Computed values

TaCuPtPd (I-4m2) by LDA => formation energy -0.40 eV/atom
RbNa2TaO4 (I-42m) by r²SCAN => electron effective mass 0.57 m_e
melt-quenched amorphous Ta0.52Mo0.38Ni0.1 by r²SCAN (remark: a learned potential made the glass; some cells are partly ordered; this method failed its lab check) => total thermal conductivity at 300 K 6.26 W/(m K), electronic thermal conductivity at 300 K 5.70 W/(m K), vibrational thermal conductivity at 300 K 0.56 W/(m K)
MnCoRuGe (F-43m) by r²SCAN+SOC => orbital moments (spins along [1 −1 1], Ru) -0.006 μB, orbital moments (spins along [1 −1 1], Ge) -0.002 μB, orbital moments (spins along [110], Co) 0.036 μB
vanadium mononitride (I41md) by r²SCAN0 => volume 8.3 Å³/atom [observed: VN (Fm-3m): volume 8.79 Å³/atom (diffraction)]
HfSiO4 (I41/amd), B on Si's site next to B on Si's site by HSE06 => net spin moment (charge -2) 0 μB
CeFeGe3 (I4mm), +1% axial strain in the [001] direction by CHGNet 0.3.0 (machine-learned potential) => lowest optical phonon at the zone centre (negative if imaginary) 38.53 cm⁻¹
Zr5Ru6Zn (Immm) by r²SCAN => bulk modulus 193 GPa
L12 Ni3Pd (Pm-3m) by WC => lowest optical phonon at the zone centre (negative if imaginary) 199.2 cm⁻¹
Sr4Ti3TaO12 (Im-3m) by r²SCAN+U => mean Bader basin volume (Sr) 15.8 Å³, mean Bader basin volume (Ti) 6.9 Å³, mean Bader basin volume (Ta) 8.7 Å³, mean Bader basin volume (O) 12.8 Å³
Y3CuSiS7 (P63) by r²SCAN (remark: signs depend on the cell's orientation) => second-harmonic coefficient (d33) 6.10 pm/V, second-harmonic coefficient (d31) 0.22 pm/V
orthorhombic perovskite LaTmO3, at a temperature of 300 K by r²SCAN => lattice thermal conductivity 2.8 W/(m K), isotopically pure lattice thermal conductivity 2.8 W/(m K), lattice thermal conductivity in 100 nm grains 2.0 W/(m K), lattice thermal diffusivity 1.2 mm²/s, isochoric heat capacity 2.37 MJ/(m³ K), heat capacity weighted anharmonic linewidth percent of frequency 4.2
Ba2BiO4 (P1) by r²SCAN+SOC (remark: The undoped crystal's own electrons and holes change the coefficient by 10 μV/K or more up to 10¹⁹ per cm³ at 300 K, up to 10²⁰ at 600 K and up to 10²⁰ at 900 K, and the second set's often at heavier doping and lower temperature too. Those values, of which some even have their sign reversed, hang on the gap, and on giving electrons and holes the same relaxation time. r2SCAN usually makes a gap too narrow. HSE06 gives these bands a gap of 0.59 eV) => undoped conductivity over relaxation time (third, 300 K) 0.00046 ×10¹⁸ per Ω m s, undoped conductivity over relaxation time (third, 600 K) 0.0051 ×10¹⁸ per Ω m s, undoped conductivity over relaxation time (third, 900 K) 0.013 ×10¹⁸ per Ω m s
CaRh2B2 (Fddd) by r²SCAN+SOC (remark: The undoped crystal's own electrons and holes change the coefficient by 10 μV/K or more up to 10²¹ per cm³ at 300 K, up to 10²¹ at 600 K and up to 10²¹ at 900 K, and the second set's often at heavier doping and lower temperature too. Those values hang on the overlap, and on giving electrons and holes the same relaxation time. r2SCAN can close a real gap. HSE06 gives these bands no gap) => undoped Seebeck coefficient (c, 300 K) 32 μV/K, undoped Seebeck coefficient (c, 600 K) 53 μV/K, undoped Seebeck coefficient (c, 900 K) 62 μV/K
CrTaSe5 (P21/m) by r²SCAN+rVV10 => volume 21.6 Å³/atom
Ba2Rh3IrSn4 (P-4m2) by r²SCAN => permittivity at 633 nm (ε1) -2.4, permittivity at 633 nm (ε2) 14